Simulation summary

formula & space group & system & method & remark & result & experiment \\
\hline
Ta2GaC & R3m & - & LAK & - & density of states within about 0.4 eV of the Fermi level 0.286 states/eV per atom & - \\
pyrochlore Sc2Si2O7 & Fd-3m & interstitial O & HSE06 hybrid DFT & further charges may be stable & transition level above valence band (0/-2) 3.24 eV; transition level below conduction band (0/-2) 2.43 eV & - \\
BaSrCaRuO$_6$ & F-43m & - & MACE-MPA-0 (machine-learned potential) & not the ground state & formation energy -2.30 eV/atom & - \\
ilmenite NaNbO$_3$ & - & - & r2SCAN shifted to the HSE06 gap & - & refractive index at long wavelengths 1.96; electronic permittivity 3.86; refractive index at 589 nm 2.01; birefringence at long wavelengths 0.200; birefringence at 589 nm 0.220; Abbe number 32 & - \\
thulium cobalt silicide TmCo2Si2 & I4/mmm & - & r2SCAN meta-GGA & - & formation energy -0.78 eV/atom & - \\
α-Ga$_4$GeO$_8$ & - & nitrogen at the oxygen position (NO), crystallographic site 4i, (x, y, z) = (0.11, 0, 0.7) & HSE06 hybrid DFT & - & zero phonon line (hole capture at charge -1) 2.65 eV; relaxation energy (hole capture at charge -1) 1.07 eV; mean phonon energy (hole capture at charge -1) 60 meV; lower bound on the Huang Rhys factor (hole capture at charge -1) 17.8; classical barrier to nonradiative capture (hole capture at charge -1) 0.58 eV; emission peak if radiative (hole capture at charge -1) 1.58 eV & - \\
potassium thallium zinc phosphide KTlZn$_2$P$_2$ & P-3m1 & - & SCAN & - & hole mass (harmonic mean over directions) 0.218 m_e & - \\
cesium aluminum oxide CsAlO$_2$ & Fd-3m & - & derived from AFQMC on cohesion (with the RPA's size correction) & - & correlation contribution to the cohesive energy 1.76 eV per atom & - \\
DyPSe3S & P-1 & Mg on Dy's site & r2SCAN+rVV10 with HSE06 band edges & further charges may be stable & zero phonon line (electron capture at charge 0) 1.27 eV; relaxation energy (electron capture at charge 0) 0.54 eV; mean phonon energy (electron capture at charge 0) 27 meV; classical barrier to nonradiative capture (electron capture at charge 0) 0.24 eV; emission peak if radiative (electron capture at charge 0) 0.73 eV; emission width at 300 K (electron capture at charge 0) 0.41 eV & - \\
zinc hafnium nitride ZnHfN$_2$ & R-3m & - & HSE06 hybrid DFT & - & calculated smallest direct gap 3.820 eV & - \\
iridium sulfide Ir$_2$S$_3$ & Pbcn & vanadium at the iridium position & r2SCAN with HSE06 band edges & - & emission width at 300 K (electron capture at charge 0) 0.32 eV & - \\
Ba$_4$OCl$_6$ & P6$_3$mc & - & r2SCAN+rVV10 & - & elastic constant (C11) 59.8 GPa; elastic constant (C12) 31.9 GPa; elastic constant (C13) 25.4 GPa; elastic constant (C33) 40.1 GPa; elastic constant (C44) 12.9 GPa & - \\
Th2N3H & P3m1 & - & r2SCAN meta-GGA & - & formation energy -1.50 eV/atom & - \\
PbCl2-type BaI$_2$ & - & - & revPBE & - & formation energy -1.79 eV/atom & formation enthalpy = -144.5 kcal/mol (298 K) \\
iron titanium oxide Fe$_7$Ti$_5$O$_{18}$ & P1 & - & r2SCAN+U & - & elastic constant (C45) 8.4 GPa; elastic constant (C46) 3.6 GPa; elastic constant (C56) 3.2 GPa & - \\
rubidium sodium gallium oxide RbNa$_2$GaO$_3$ & Cmcm & - & r2SCAN meta-GGA & - & electrons per atom (filled shells, Rb 4p) 5.9; band centre from the valence band top (filled shells, Rb 4p) -9.82 eV; electrons per atom (filled shells, Ga 4s) 0.6; band centre from the valence band top (filled shells, Ga 4s) -6.11 eV; electrons per atom (filled shells, Ga 4p) 0.9; band centre from the valence band top (filled shells, Ga 4p) -2.48 eV & - \\
clinoenstatite (MgSiO$_3$) & - & phosphorus at the silicon position (PSi), Wyckoff 4e, x = 0.05, y = 0.16, z = 0.82 & r2SCAN with HSE06 band edges & - & emission width at 300 K (hole capture at charge -1) 0.91 eV & - \\
Tl2BaMo2O8 & R-3m & - & r2SCAN meta-GGA & - & shear modulus 8.0 GPa; Young's modulus 22.5 GPa; Poisson ratio 0.41; density 6.15 g/cm³; hydrostatic bulk modulus 41.2 GPa; universal anisotropy index 3.4 & - \\
Mg-Ga-Sn compound MgGaSn$_4$ & P2$_1$/c & - & r2SCAN meta-GGA & - & interband ε2 (3 eV) 9.8; interband ε2 (5 eV) 2.4 & - \\
lithium iron niobium oxide Li$_4$FeNbO$_6$ & C2 & - & r2SCAN+U & - & distance to the next valence band of its spin 0.03 eV & - \\
a-SiO$_2$–ZrO$_2$–TeO$_2$ (35 mol% SiO$_2$, 15 mol% ZrO$_2$, 50 mol% TeO$_2$) & - & - & r2SCAN+rVV10 & a learned potential made the glass; this method failed its lab check; its conductivities tend to be low & Allen-Feldman thermal conductivity (100 K) 0.319 W/(m K); Allen-Feldman thermal conductivity (150 K) 0.415 W/(m K); Allen-Feldman thermal conductivity (200 K) 0.479 W/(m K); Allen-Feldman thermal conductivity (250 K) 0.525 W/(m K); Allen-Feldman thermal conductivity (400 K) 0.602 W/(m K); Allen-Feldman thermal conductivity (500 K) 0.629 W/(m K) & - \\
ScRuIrSi2 & I-4m2 & - & r2SCAN meta-GGA & - & absorption of a small sphere in water (400 to 700 nm) 16 μm²/μm³; absorption of a small sphere in water (700 to 1350 nm) 7.1 μm²/μm³ & - \\
titanium oxide Ti$_3$O$_5$ & P1 & - & HSE06 hybrid DFT & - & calculated band gap 1.29 eV & Ti3O5 (C2/m): band gap = 0.3 eV (single crystal, 295 K, onset of optical conductivity from polarized reflectivity) \\
Mg-Mn-Pt-Al compound MgMnPt$_4$Al$_2$ & R-3m & - & r2SCAN meta-GGA & - & magnetisation 0.44 T; spin polarisation at Fermi level -13 % & - \\